{"formula": "CuNiPdY3Si3", "sg": "#174", "case": "biaxially strained by +2.4% in the (0001) plane", "xc": "DFT-HSE06", "atomic volume [Å3/atom]": 18.2}
{"formula": "beta-ZrSi", "measured": "volume 17.49 Å³/atom (diffraction)", "xc": "DFT-r2SCAN", "atomic volume [Å3/atom]": 17.6}
{"formula": "CdLiBO3", "sg": "#2", "measured": "volume 10.99 Å³/atom (diffraction)", "xc": "SevenNet-0 (machine-learned potential)", "atomic volume [Å3/atom]": 11.6}
{"formula": "NbBr5", "sg": "#2", "measured": "volume 30.28 Å³/atom (215 K, diffraction)", "xc": "PBE0", "atomic volume [Å3/atom]": 40.1}
{"formula": "Mo3W4", "sg": "#166", "xc": "DFT-r2SCAN", "atomic volume [Å3/atom]": 15.8}
{"formula": "W", "measured": "volume 15.85 Å³/atom (diffraction)", "xc": "DFT (LDA)", "atomic volume [Å3/atom]": 15.4}
{"formula": "BiLuO3", "sg": "#161", "xc": "DFT-r2SCAN", "atomic volume [Å3/atom]": 15.2}
{"formula": "Ga2MgAs2", "sg": "#166", "xc": "DFT-r2SCAN", "atomic volume [Å3/atom]": 21.2}
{"formula": "YEuCl4", "sg": "#15", "xc": "r2SCAN+rVV10", "atomic volume [Å3/atom]": 24.8}
{"formula": "SnMgP2O7", "sg": "#14", "xc": "DFT-r2SCAN", "atomic volume [Å3/atom]": 13.1}
{"formula": "Ca4TeO3", "sg": "Pm-3m", "xc": "DFT-HSE06", "atomic volume [Å3/atom]": 19.7}
{"formula": "X2-Tm2SiO5", "measured": "Tm2SiO5 (P21/c): volume 12.20 Å³/atom (diffraction)", "xc": "DFT-HSE06", "atomic volume [Å3/atom]": 12.9}
{"formula": "C17H13NO", "sg": "#2", "xc": "r2SCAN+rVV10", "atomic volume [Å3/atom]": 9.2}
{"formula": "GaSi3N5", "sg": "#8", "xc": "DFT-r2SCAN", "atomic volume [Å3/atom]": 10.4}
{"formula": "C4Cl3CoO4Pb", "sg": "#146", "xc": "rev-vdW-DF2", "atomic volume [Å3/atom]": 20.4}
{"formula": "Ca6Te5Se", "sg": "#12", "xc": "r2SCAN+rVV10", "atomic volume [Å3/atom]": 30.9}
{"formula": "Hg4CdSe2STe2", "sg": "#8", "xc": "SevenNet-l3i5 (machine-learned potential)", "atomic volume [Å3/atom]": 32.2}
{"formula": "Cu2CaO3", "sg": "#51", "xc": "r2SCAN+U", "atomic volume [Å3/atom]": 11.9}
{"formula": "Tb2SrO4", "sg": "#62", "measured": "volume 14.91 Å³/atom (diffraction)", "xc": "DFT-r2SCAN", "atomic volume [Å3/atom]": 14.8}
{"formula": "BiCd2ScO6", "sg": "#146", "xc": "mBEEF", "atomic volume [Å3/atom]": 13.2}
{"formula": "Al2DyPBr6", "sg": "#143", "xc": "r2SCAN+rVV10", "atomic volume [Å3/atom]": 29.5}
{"formula": "ZrFexCo1−xSi (x = 0.5)", "sg": "#62", "case": "randomly substituted solid solution", "xc": "DFT-r2SCAN", "atomic volume [Å3/atom]": 15.1}
{"formula": "Ag5MgLa4", "sg": "#123", "xc": "DFT-r2SCAN", "atomic volume [Å3/atom]": 25.9}
{"formula": "Ta3O8", "sg": "#51", "measured": "volume 13.02 Å³/atom (diffraction)", "xc": "DFT-r2SCAN", "atomic volume [Å3/atom]": 13.4}